Simulation summary

## Al₃CuMn₂ (P4/mmm, tetragonal)
r2SCAN results
bulk modulus: 110 GPa

## Al₃FeZr₂ (R3̄m, rhombohedral)
r2SCAN results
bulk modulus: 122 GPa

## LaMg2GaGe (I4mm)
r2SCAN results
bulk modulus: 62 GPa

## MnKC₄Sb (Immm, orthorhombic)
r2SCAN results
bulk modulus: 58 GPa

## SnZrSe₂S₂ (Pmn2₁, orthorhombic)
r2SCAN+rVV10 results
bulk modulus: 33 GPa

## Al₄Hg (P2₁/m, monoclinic)
r2SCAN results
bulk modulus: 57 GPa

## C10H10LiNO3 (C2)
r2SCAN+rVV10 results
bulk modulus: 15 GPa

## Nb6RhSn (Pm-3)
r2SCAN results
bulk modulus: 187 GPa

## Zn₄Rh₅Hf (P4/mmm, tetragonal)
r2SCAN results
bulk modulus: 191 GPa

## Fe₅Si (P6̄2m, hexagonal)
PET-OMat-S (machine-learned potential) results
bulk modulus: 115 GPa

## AlZn₇ (P6̄m2, hexagonal)
r2SCAN+rVV10 results
bulk modulus: 85 GPa

## NbCoGe (P63mc)
HSE06 results
bulk modulus: 194 GPa

## IrRhNi₂Co (P2₁/m, monoclinic)
r2SCAN results
bulk modulus: 240 GPa

## Sc₂Se₃ (C2/c, monoclinic)
r2SCAN results
bulk modulus: 55 GPa

## CdHgTe₂ (R3m, rhombohedral)
r2SCAN results
bulk modulus: 40 GPa

## C₉H₁₂ClN (P1̄, triclinic)
r2SCAN+rVV10 results
bulk modulus: 12 GPa

## akimotoite (MgSiO₃)
r2SCAN results
bulk modulus: 212 GPa
experiment: bulk modulus 212 GPa (ilmenite, 300 K)

## K₄U₅O₂₁Te₂ (P1̄, triclinic)
r2SCAN results
bulk modulus: 36 GPa

## NbTa₂ (P3̄m1, trigonal)
r2SCAN results
bulk modulus: 194 GPa

## soluble anhydrite (CaSO₄) (P6₂22, hexagonal)
r2SCAN results
bulk modulus: 66 GPa
experiment: CaSO4 (anhydrite, Cmcm): bulk modulus 56.1 GPa

## Sc₂GdRb₃O₆ (C2/m, monoclinic)
r2SCAN results
bulk modulus: 98 GPa

## CoSi₂ (Cmce, orthorhombic)
r2SCAN results
bulk modulus: 198 GPa
experiment: CoSi2 (Fm-3m): bulk modulus 158 GPa (298 K, 660 Å film on Si(100), from fitted C11 and C12, Brillouin scattering)

## MgK₆Cl₈ (Fm3̄m, cubic)
r2SCAN results
bulk modulus: 18 GPa

## Pt6Ge2Si (P-62m)
MACE-MPA-0 (machine-learned potential) results
bulk modulus: 201 GPa

## NbTaBa₂O₆ (Fm3̄m, cubic)
r2SCAN results
bulk modulus: 172 GPa

## Mg3AuN (Pm-3m)
r2SCAN results
bulk modulus: 93 GPa

## WBaO₄ (P2₁/m, monoclinic)
r2SCAN results
bulk modulus: 58 GPa
experiment: WBaO4 (scheelite, I41/a): bulk modulus 57 GPa (powder x-ray diffraction under pressure)

## TiOs₂Ge (Fm3̄m, cubic)
r2SCAN results
bulk modulus: 279 GPa

## ZnHgTe₂ (R3m, rhombohedral)
r2SCAN+rVV10 results
bulk modulus: 47 GPa

## Cu₂Y₂O₂TeSe (P4mm, tetragonal)
r2SCAN results
bulk modulus: 86 GPa

## C₃₀H₂₄CdN₄O₈ (P1̄, triclinic)
r2SCAN+rVV10 results
bulk modulus: 18 GPa

## FeCo2Ga (Fm-3m)
BEEF-vdW results
bulk modulus: 183 GPa